Li₄TlBiO₆ (C2, no. 5) by r2SCAN+SOC -> valence spin splitting 8 meV, valence spin splitting coefficient α 0.06 eV Å, conduction spin splitting 0.00 meV
Nb₅N₆ (P6₃/mcm, no. 193) by r2SCAN -> shear modulus 166 GPa, Young's modulus 419 GPa
rock-salt titanium(IV) carbide, -1.5% uniaxial strain along [001] by HSE03 -> volume 9.9 Å³ per atom [lab value: unstrained TiC (Fm-3m): volume = 10.13 Å³/atom (diffraction)]
monolayer HfS₂ stacked on monolayer MoₓW₁₋ₓSe₂ (x = 0.75) by HSE06 with r2SCAN's spin-orbit shift -> computed lower sheet's gap 1.776 eV, computed upper sheet's gap 2.007 eV
Mg₂Pd₂Al (Immm, no. 71) by r2SCAN -> states at the Fermi level per eV per atom of its element (Pd 4d) 0.14, states at the Fermi level per eV per atom of its element (Al 3p) 0.63
InSnSe₃, neutral tin-site vacancy (VSn) in a sheet, 30-atom cell, from the pure elements by PET-OMAD-S (machine-learned potential) -> defect formation energy 1.17 eV
low quartz (silicon(IV) oxide), germanium incorporated on the silicon sublattice (GeSi) by r2SCAN with HSE06 band edges -> emission width at 300 K (hole capture at charge -2) 1.01 eV
Ca8Sb5P (I-4) by r2SCAN+rVV10 -> computed band gap 0.00 eV
LaSc₂Zn (Immm, no. 71) by r2SCAN -> Curie Weiss temperature 35 K
rock-salt scandium(III) nitride (Fm3̄m, no. 225), magnesium incorporated on the scandium sublattice (MgSc) by HSE06 -> transition level above valence band (0/-1) 0.00 eV, transition level below conduction band (0/-1) 0.92 eV
V₂Al (Cmcm, no. 63), +3% biaxial strain in the (010) plane by r2SCAN -> longest distance from V to its first shell of neighbours 3.063 Å, strain normal to the (010) plane -3.750 %
V2CrMn3 (P4/mmm) by r2SCAN -> net moment 0.17 μB per atom
Ac₃Si₂S₈I (C2/c, no. 15), antisite sulfur on the silicon sublattice (SSi) by HSE06 -> transition level above valence band (-2/-4) 2.59 eV, transition level below conduction band (-2/-4) 1.42 eV
diantimony triselenide (Sb₂Se₃) (C2/m, no. 12), interstitial antimony (Sbᵢ) by r2SCAN+rVV10 with HSE06 band edges (remark: further charges may be stable) -> transition level above valence band (+3/+2) 0.82 eV, transition level below conduction band (+3/+2) 0.02 eV
Ta₂Fe₃Al (P4/mmm, no. 123) by r2SCAN -> density of states within about 0.2 eV of the Fermi level 0.477 states/eV per atom, spin polarisation near the Fermi level 64.72 %, largest spin moment on one atom 1.635 μB
Ti₂Ta₅ (R3̄m, no. 166), +1% uniaxial strain along [11-20] by r2SCAN -> density of states within about 0.2 eV of the Fermi level 1.591 states/eV per atom, energy relative to the unstrained cell 0.606 meV/atom, uniaxial stress, positive in tension 1.178 GPa
Ca₂InGa₂GeSi₂O₁₂F (P2₁/m, no. 11) by G0W0 from r2SCAN (with r2SCAN's spin-orbit coupling added) -> computed least direct gap by G0W0 with spin-orbit coupling 6.34 eV, computed excess of the least direct gap over the band gap by G0W0 with spin-orbit coupling 0.06 eV
Ag6CuF12 (R-3) by r2SCAN -> elastic constant (C11) 80.5 GPa, elastic constant (C12) 52.8 GPa, elastic constant (C13) 66.3 GPa, elastic constant (C33) 128 GPa, elastic constant (C44) 14.4 GPa, elastic constant (C14) -0.3 GPa
AgRuF₅ (C2/c, no. 15) by r2SCAN -> mean field temperature 60 K, Curie Weiss temperature -59 K, magnon bandwidth 16 meV, fastest magnon speed 8.9 km/s, slowest magnon speed 0.85 km/s
triclinic neodymium borate, at 600 K by r2SCAN -> frequency below which heat is carried in 100 nm grains (50%) 65 cm-1, frequency below which heat is carried in 100 nm grains (90%) 252 cm-1
Ti₆ZnBi (Pm3̄, no. 200) by r2SCAN -> shear modulus 51.5 GPa, Young's modulus 132 GPa, Poisson ratio 0.29, density 6.66 g/cm³, hydrostatic bulk modulus 103 GPa, universal anisotropy index 0.16
cupric molybdate-III (P1̄, no. 2) by Boltzmann equation in r2SCAN+U (remark: without scattering by spins) -> ratio of the best direction's lattice thermal conductivity to the worst's at 300 K by the Boltzmann equation in r2SCAN+U 3.72, lattice thermal conductivity in its worst direction at 300 K by the Boltzmann equation in r2SCAN+U 2.26 W/(m K), mean lattice thermal conductivity at 300 K by the Boltzmann equation in r2SCAN+U 5.88 W/(m K), mean lattice thermal conductivity in r2SCAN+U at 300 K in grains of 50 nm 3.8 W/(m K)
mercury(II) hydroxide nitrate (Hg(NO₃)(OH)) (P2₁/c, no. 14), interstitial mercury (Hgᵢ) by HSE06 (remark: further charges may be stable) -> transition level above valence band (+2/0) 2.22 eV, transition level below conduction band (+2/0) 1.56 eV
HgZn₃S₂Se₂ (Pm, no. 6), +3% uniaxial strain along [100] by r2SCAN -> lowest optical phonon at the zone centre (negative if imaginary) 31.94 cm⁻¹